strontium orthotellurate [P2₁/c, No. 14] was studied in r2SCAN, where its cell volume per atom equals 14.9 A^3/atom. In experiments on Sr3TeO6 (P-1), the volume is 14.36 Å³/atom (296 K, diffraction).